Formula, Symmetry, Case, Theory, Remark, Result, lab value
hexagonal SrPdCd, P-6m2, -, SevenNet-l3i5 (machine-learned potential), -, shear modulus (Hill average) 12.68 GPa; Young's modulus (Hill average) 34.25 GPa; elastic constant C11 81.70 GPa; elastic constant C12 59.37 GPa; elastic constant C13 28.46 GPa; elastic constant C33 29.40 GPa, -
trigonal In5GaSb6, P3m1, -, PBEsol, -, shear modulus (Hill average) 20.53 GPa; Young's modulus (Hill average) 53.16 GPa; elastic constant C11 72.27 GPa; elastic constant C12 31.74 GPa; elastic constant C13 23.26 GPa; elastic constant C33 87.36 GPa, -
Ca8Pd, Fm-3m, -, PBEsol, -, shear modulus (Hill average) 10.04 GPa; Young's modulus (Hill average) 25.88 GPa; elastic constant C11 29.87 GPa; elastic constant C12 15.61 GPa; elastic constant C44 12.64 GPa, -
monoclinic FeAuAs4, P2/m, -, SevenNet-l3i5 (machine-learned potential), doubtful: it relaxed to a cell whose proportions differ from the given one's by over 8%, shear modulus (Hill average) 28.83 GPa; Young's modulus (Hill average) 79.82 GPa; Poisson's ratio (Hill average) 0.384; longitudinal speed of sound in a polycrystal 4.308 km/s; transverse speed of sound in a polycrystal 1.867 km/s; elastic Debye temperature 237.5 K, -
monoclinic Sr2SnI6, C2/m, -, SevenNet-l3i5+D3(BJ) (machine-learned potential), -, shear modulus (Hill average) 4.97 GPa; Young's modulus (Hill average) 13.07 GPa; Poisson's ratio (Hill average) 0.315, -
W2IrPt, P4/mmm, -, PET-OMAD-S (machine-learned potential), -, shear modulus (Hill average) 180.1 GPa; Young's modulus (Hill average) 456.4 GPa; elastic constant C11 477.6 GPa; elastic constant C12 287.6 GPa; elastic constant C13 204.4 GPa; elastic constant C33 590.4 GPa, -
monoclinic Cu10AgAu, C2/m, -, EAM (force field), -, shear modulus (Hill average) 20.66 GPa; Young's modulus (Hill average) 58.21 GPa; highest zone-centre vibration of the computed cell 244.9 cm⁻¹; energy of mixing from Cu5Au and Cu5Ag in the Cmmm structure -1.746 meV/atom; Poisson's ratio (Hill average) 0.409; longitudinal speed of sound in a polycrystal 3.642 km/s, -
monoclinic La2GeCN4F2, C2/m, -, PET-MAD-S 1.6 (machine-learned potential), -, shear modulus (Hill average) 29.72 GPa; Young's modulus (Hill average) 75.25 GPa; highest zone-centre vibration of the computed cell 1958 cm⁻¹; Poisson's ratio (Hill average) 0.266; longitudinal speed of sound in a polycrystal 4.292 km/s; transverse speed of sound in a polycrystal 2.423 km/s, -
antifluorite Mg2Sn, -, -, PET-OMat-S (machine-learned potential), -, shear modulus (Hill average) 18.48 GPa; Young's modulus (Hill average) 47.65 GPa; elastic constant C11 59.72 GPa; elastic constant C12 26.62 GPa; elastic constant C44 19.89 GPa; Poisson's ratio (Hill average) 0.289, "shear modulus 34.2 GPa (Voigt average from measured stiffnesses), C11 82.4 GPa (sound velocities), C12 20.8 GPa (300 K), C44 36.6 GPa (300 K)"
trigonal NaLi2YP2, P-3m1, -, PET-OMat-S+D3(BJ) (machine-learned potential), -, shear modulus (Hill average) 52.60 GPa; Young's modulus (Hill average) 120.5 GPa; elastic constant C11 145.0 GPa; elastic constant C12 23.49 GPa; elastic constant C13 27.51 GPa; elastic constant C33 79.41 GPa, -
orthorhombic Ba2MgP2, Cmc2_1, -, PET-MAD-S 1.6+D3(BJ) (machine-learned potential), -, shear modulus (Hill average) 25.64 GPa; Young's modulus (Hill average) 63.62 GPa; Poisson's ratio (Hill average) 0.241; longitudinal speed of sound in a polycrystal 4.337 km/s; transverse speed of sound in a polycrystal 2.534 km/s; elastic Debye temperature 269.2 K, -
tetragonal YGeS, P4/nmm, -, MACE-MPA-0 (machine-learned potential), -, shear modulus (Hill average) 43.86 GPa; Young's modulus (Hill average) 108.2 GPa; elastic constant C11 140.4 GPa; elastic constant C12 51.65 GPa; elastic constant C13 34.70 GPa; elastic constant C33 100.0 GPa, -
rhombohedral Cs3RhF6, R-3, -, PET-MAD-S 1.6 (machine-learned potential), -, shear modulus (Hill average) 9.11 GPa; Young's modulus (Hill average) 25.15 GPa; elastic constant C11 47.74 GPa; elastic constant C12 31.68 GPa; elastic constant C13 27.24 GPa; elastic constant C33 47.79 GPa, -
BeHgGeSe4, I-4, -, PET-OMAD-S (machine-learned potential), -, shear modulus (Hill average) 23.83 GPa; Young's modulus (Hill average) 60.22 GPa; elastic constant C11 61.19 GPa; elastic constant C12 29.03 GPa; elastic constant C13 34.53 GPa; elastic constant C33 64.95 GPa, -
trigonal Sr3SSe2, P-3m1, -, PET-OMAD-S (machine-learned potential), -, shear modulus (Hill average) 28.99 GPa; Young's modulus (Hill average) 72.36 GPa; elastic constant C11 84.48 GPa; elastic constant C12 26.17 GPa; elastic constant C13 33.51 GPa; elastic constant C33 75.61 GPa, -
tetragonal Ti2V2C3, I4/mmm, -, PET-OMat-S (machine-learned potential), -, shear modulus (Hill average) 140.7 GPa; Young's modulus (Hill average) 351.1 GPa; elastic constant C11 478.2 GPa; elastic constant C12 120.5 GPa; elastic constant C13 106.9 GPa; elastic constant C33 465.7 GPa, -
rhombohedral SrCaO2, R-3m, (2+2) SL, rigid-ion Morse (force field), -, shear modulus (Hill average) 51.90 GPa; Young's modulus (Hill average) 131.8 GPa; Poisson's ratio (Hill average) 0.270; longitudinal speed of sound in a polycrystal 6.141 km/s; transverse speed of sound in a polycrystal 3.449 km/s; elastic Debye temperature 461.3 K, -
Y6P2Sb3As, Cm, -, PET-OMAD-S (machine-learned potential), -, shear modulus (Hill average) 43.63 GPa; Young's modulus (Hill average) 109.1 GPa; highest zone-centre vibration of the computed cell 274.0 cm⁻¹; energy of mixing from Y3PSb2 and Y3PAs2 in the P-3m1 structure 8.512 meV/atom; Poisson's ratio (Hill average) 0.250; longitudinal speed of sound in a polycrystal 4.818 km/s, -
cubic ZrRhCuIn, F-43m, -, PET-OMat-S (machine-learned potential), -, shear modulus (Hill average) 29.41 GPa; Young's modulus (Hill average) 82.29 GPa; elastic constant C11 150.0 GPa; elastic constant C12 128.7 GPa; elastic constant C44 56.37 GPa; Poisson's ratio (Hill average) 0.399, -
CaF2, Fm-3m, started as fluorite, PET-OMAD-S (machine-learned potential), -, shear modulus (Hill average) 43.43 GPa; Young's modulus (Hill average) 110.9 GPa; elastic constant C11 164.7 GPa; elastic constant C12 41.74 GPa; elastic constant C44 34.31 GPa; Poisson's ratio (Hill average) 0.277, "shear modulus 42.7 GPa, Young's modulus 96 GPa, C11 165 GPa (single crystal, 220 K), C12 47 GPa (single crystal, 298 K), C44 34.7 GPa (cubic, single crystal, 298 K), Poisson's ratio 0.29 (fluorite)"
tetragonal Sr2SbBr, P4/mmm, -, SOGGA, -, shear modulus (Hill average) 19.18 GPa; Young's modulus (Hill average) 47.80 GPa; elastic constant C11 50.60 GPa; elastic constant C12 28.86 GPa; elastic constant C13 5.84 GPa; elastic constant C33 103.2 GPa, -
cubic Ba2MgTeO6, Fm-3m, -, r²SCAN, -, shear modulus (Hill average) 80.71 GPa; Young's modulus (Hill average) 200.0 GPa; elastic constant C11 202.2 GPa; elastic constant C12 90.59 GPa; elastic constant C44 103.4 GPa; Poisson's ratio (Hill average) 0.239, -
tetragonal TiPtAl2, P4/mmm, -, PET-OMat-S (machine-learned potential), -, shear modulus (Hill average) 52.12 GPa; Young's modulus (Hill average) 138.0 GPa; elastic constant C11 178.0 GPa; elastic constant C12 98.81 GPa; elastic constant C13 117.9 GPa; elastic constant C33 153.1 GPa, -
hcp Ag, -, -, SevenNet-l3i5 (machine-learned potential), -, shear modulus (Hill average) 21.95 GPa; Young's modulus (Hill average) 60.97 GPa; elastic constant C11 124.3 GPa; elastic constant C12 81.27 GPa; elastic constant C13 71.45 GPa; elastic constant C33 128.4 GPa, "Ag (Fm-3m): shear modulus 29 GPa (polycrystal, cast block, average over directions, torsion), Young's modulus 82.7 GPa (isotropic)"
CsK5P2, P3m1, -, r²SCAN, -, shear modulus (Hill average) 6.10 GPa; Young's modulus (Hill average) 16.12 GPa; elastic constant C11 25.01 GPa; elastic constant C12 14.10 GPa; elastic constant C13 7.16 GPa, -
monoclinic Fe2V2O7, C2/c, -, PET-OMat-S (machine-learned potential), -, shear modulus (Hill average) 27.52 GPa; Young's modulus (Hill average) 73.52 GPa; Poisson's ratio (Hill average) 0.336; longitudinal speed of sound in a polycrystal 5.721 km/s; transverse speed of sound in a polycrystal 2.846 km/s; elastic Debye temperature 390.2 K, -
monoclinic Mg3Al3Sb3SO2, Cm, -, SevenNet-l3i5 (machine-learned potential), -, shear modulus (Hill average) 13.25 GPa; Young's modulus (Hill average) 36.26 GPa; Poisson's ratio (Hill average) 0.368; longitudinal speed of sound in a polycrystal 4.177 km/s; transverse speed of sound in a polycrystal 1.908 km/s; elastic Debye temperature 227.9 K, -
cubic MgSr, Pm-3m, -, MACE-MPA-0 (machine-learned potential), -, shear modulus (Hill average) 13.89 GPa; Young's modulus (Hill average) 33.84 GPa; elastic constant C11 30.36 GPa; elastic constant C12 14.84 GPa; elastic constant C44 20.50 GPa; Poisson's ratio (Hill average) 0.218, -
tetragonal W4Ag, I4/m, -, EAM (force field), -, shear modulus (Hill average) 120.5 GPa; Young's modulus (Hill average) 312.1 GPa; elastic constant C11 403.8 GPa; elastic constant C12 160.0 GPa; elastic constant C13 185.7 GPa; elastic constant C33 418.9 GPa, -
orthorhombic Mg3CdO4, Cmmm, -, SG4, -, shear modulus (Hill average) 91.58 GPa; Young's modulus (Hill average) 229.1 GPa; Poisson's ratio (Hill average) 0.251; longitudinal speed of sound in a polycrystal 7.427 km/s; transverse speed of sound in a polycrystal 4.283 km/s; elastic Debye temperature 649.3 K, -
orthorhombic MgNi5, Cmmm, -, MACE-MPA-0 (machine-learned potential), -, shear modulus (Hill average) 68.79 GPa; Young's modulus (Hill average) 177.7 GPa; Poisson's ratio (Hill average) 0.292; longitudinal speed of sound in a polycrystal 5.590 km/s; transverse speed of sound in a polycrystal 3.031 km/s; elastic Debye temperature 443.0 K, -
trigonal Ba3SrSi8, P-3m1, -, PET-MAD-S 1.6 (machine-learned potential), -, shear modulus (Hill average) 31.81 GPa; Young's modulus (Hill average) 78.94 GPa; elastic constant C11 100.5 GPa; elastic constant C12 33.85 GPa; elastic constant C13 33.03 GPa; elastic constant C33 65.43 GPa, -